Heusler InNi2Zr(1 1 0) slab, film thickness 4.4 Å / MS-PBEl / DOS within ~0.2 eV of EF: 1.071 states/eV per atom
I4/mmm MoSi2(110) on Cc Ga2Se3(010) / r²SCAN+rVV10 with HSE06 band edges (remark: this method failed a lab check: a barrier's change between two metals on one substrate) / electron injection barrier: 0.958 eV / hole injection barrier: 1.10 eV
Cs2Hg3I8·H2O (Cm) / hybrid DFT (HSE06) / theoretical Eg: 2.57 eV
Fe2Pt9Ga (P4/mmm) / DFT (r2SCAN) / average Bader volume per Fe atom: 9.5 Å^3 / average Bader volume per Pt atom: 16.4 Å^3 / average Bader volume per Ga atom: 10.3 Å^3
Zn2Pd2MgLa (P-3m1) / DFT (r2SCAN) / reflectance at 450 nm: 44 % / reflectance at 550 nm: 59 % / reflectance at 633 nm: 69 % / reflectance at 650 nm: 71 %
UCs2As2O9 (Pmmn) / DFT (r2SCAN) / cesium 5p occupation number per atom: 6.0 / band center ε_5p − E_VBM of occupied Cs states: -5.57 eV / uranium 6d occupation number per atom: 1.7 / band center ε_6d − E_VBM of occupied U states: -2.99 eV / uranium 5f occupation number per atom: 2.6 / band center ε_5f − E_VBM of occupied U states: -1.44 eV
film of crystalline ZrAlC2 on a-Al2O3, interfacial oxygen 7 nm⁻² / DFT (r2SCAN) (remark: a learned potential made the glass) / work function of the separated electrode: 4.932 eV
Sn2CoMg2 (P21/m) / DFT (r2SCAN) / elastic tensor component C46: 3.5 GPa
Zr2CoBi (P21/m) / DFT (r2SCAN) / modulus of rigidity: 55.2 GPa / tensile modulus: 141 GPa / Poisson's ratio: 0.27 / crystallographic density Dx: 8.92 g/cc / bulk modulus B: 103 GPa / universal anisotropy factor AU: 0.53
tetragonal zirconia-structured HfO2(101)/V(110) interface / r²SCAN+rVV10 / interlayer distance at the interface: 1.30 Å
AuPt8 (Immm) / DFT (r2SCAN) / reflectance at 450 nm: 69 % / reflectance at 550 nm: 75 % / reflectance at 633 nm: 77 % / reflectance at 650 nm: 78 %
In3AsS3 (Cm) / DFT (r2SCAN) / lowest zone-center optical phonon frequency (negative if imaginary): 34.10 cm⁻¹
Rh3YP (I4mm) / DFT (r2SCAN) / reflectance at 450 nm: 58 % / reflectance at 550 nm: 55 % / reflectance at 633 nm: 55 % / reflectance at 650 nm: 56 %
NaEuVO4 (Cmcm) / DFT (r2SCAN) / total magnetic moment per atom: 1.00 μ_B/atom
Zn2RuZr3 (P-3m1), Au_Zn center, site fraction 1/12 / DFT (PBEsol) / theoretical energy separation between the highest filled and lowest empty states: 0.000 eV
CuAu-ordered CuInTe2 (P-4m2) / PET-OMAD-S (machine-learned potential) / isotropic average of the lattice thermal conductivity tensor at room temperature: 7.715 W/mK / κ_lat ⊥ c at room temperature: 7.992 W/mK / lattice thermal conductivity κL along c at room temperature: 7.162 W/mK / κl,avg (300 K, no isotope scattering): 7.826 W/mK; vs experiment: CuInTe2 (I-42d): thermal conductivity 5.9 W/(m K) (300 K, less the electrons' part, lattice part); CuInTe2 (chalcopyrite, I-42d): thermal conductivity 4.9 W/(m K) (300 K)
Ir6Hf2B (Fm-3m) / DFT (r2SCAN) / total magnetic moment per atom: 0.00 μ_B/atom
NdBa2SbO6 (R-3), at T = 300 K / DFT (r2SCAN) / upper cut-off frequency enclosing 50% of the integrated spectral thermal conductivity κ(ω): 129 cm⁻¹ / upper cut-off frequency enclosing 90% of the integrated spectral thermal conductivity κ(ω): 399 cm⁻¹
C12H8CoN10 (C2/m) / r²SCAN+rVV10 / CBM effective mass: 8.80 m_e
CrCu3Tl2F12 (C2/m) / hybrid DFT (HSE06) / theoretical band gap in one spin channel: 4.88 eV
VMo2Si6 (C222) / DFT (r2SCAN) / modulus of rigidity: 169 GPa / tensile modulus: 398 GPa / Poisson's ratio: 0.18 / crystallographic density Dx: 5.82 g/cc / bulk modulus B: 204 GPa / universal anisotropy factor AU: 0.02
RhCuKBr6 (C2) / r²SCAN+U+rVV10 / average Bader volume per K atom: 22.2 Å^3 / average Bader volume per Cu atom: 11.6 Å^3 / average Bader volume per Rh atom: 14.5 Å^3 / average Bader volume per Br atom: 35.0 Å^3
YIrGe (P4/nmm) / DFT (r2SCAN) / plasma frequency: 2.53 eV / rms Fermi velocity ⟨v_F²⟩^(1/2): 3.46 ×10⁵ m/s / bulk resistivity × electron mean free path: 27.7 ×10⁻¹⁶ Ω m² / minimum plasma frequency: 2.44 eV / ħω_p (max): 2.70 eV / ρλ along the most favorable axis: 27.3 ×10⁻¹⁶ Ω m²
LaRhPdAs2 (P4/nmm) / DFT (r2SCAN) / maximum ρλ over the transport axes: 44.6 ×10⁻¹⁶ Ω m²
BiIr2Zr2Sb (P-4m2) / optB88-vdW / V/N: 22.4 Å³/atom
InCs6As3 (P21/m) / r²SCAN+rVV10 and r²SCAN / conduction-band Fröhlich electron–phonon coupling constant: 1.29 / polaron binding energy E_pol (electron): 18 meV / electron-polaron mass m_pol: 0.36 m_e / average energy of the polar longitudinal-optic modes: 14 meV
GaScBa2Se5 (Cmc21) / r²SCAN+rVV10 / EFG Vzz (Sc): 1.19 ×10²¹ V/m² / Sc-site field-gradient asymmetry parameter: 0.56 / magnitude of CQ(Sc): 6.31 MHz / frequency of the uppermost Sc NQR line: 1.31 MHz / EFG Vzz (Ga): -4.34 ×10²¹ V/m² / Ga-site field-gradient asymmetry parameter: 0.57
L12 FeNi3 (Pm-3m), dilute Ag solute / DFT (r2SCAN) (remark: it replaces Fe; with a chemical potential of -0.51 eV for the replaced atom) / heat of solution ΔH_sol from the pure element: 0.96 eV
TiPd2 (Immm) / DFT (r2SCAN) / density of states at the Fermi level: 0.46 per eV per atom
AsS2 (C2) / r²SCAN+rVV10 / average Bader volume per As atom: 19.9 Å^3 / average Bader volume per S atom: 25.2 Å^3
CrNaSe2 (R3m), As_Se center (site 2 of 2), site fraction 1/14 / DFT (r2SCAN) / lattice parameter a: 3.725 Å / lattice parameter c: 20.91 Å / mean distance between the dopant and its 3 nearest neighbours: 2.535 Å / volumetric strain based on volume per atom: -0.226 %
Au5V (Cmmm) / DFT (r2SCAN) / V 3d projected DOS at the Fermi level (states/eV per V atom): 1.11 / Au 5d projected DOS at the Fermi level (states/eV per Au atom): 0.078